The ionization energy of argon is 15.76 eV. Tables give the ionization energy of magnesium as 7.65 eV. In the gas phase, fluorine has an ionization energy of 17.42 eV as a free atom. Vanadium's ionization energy is 6.75 eV. For neon, the ionization energy is 21.56 eV. Tables give the ionization energy of rhodium as 7.46 eV.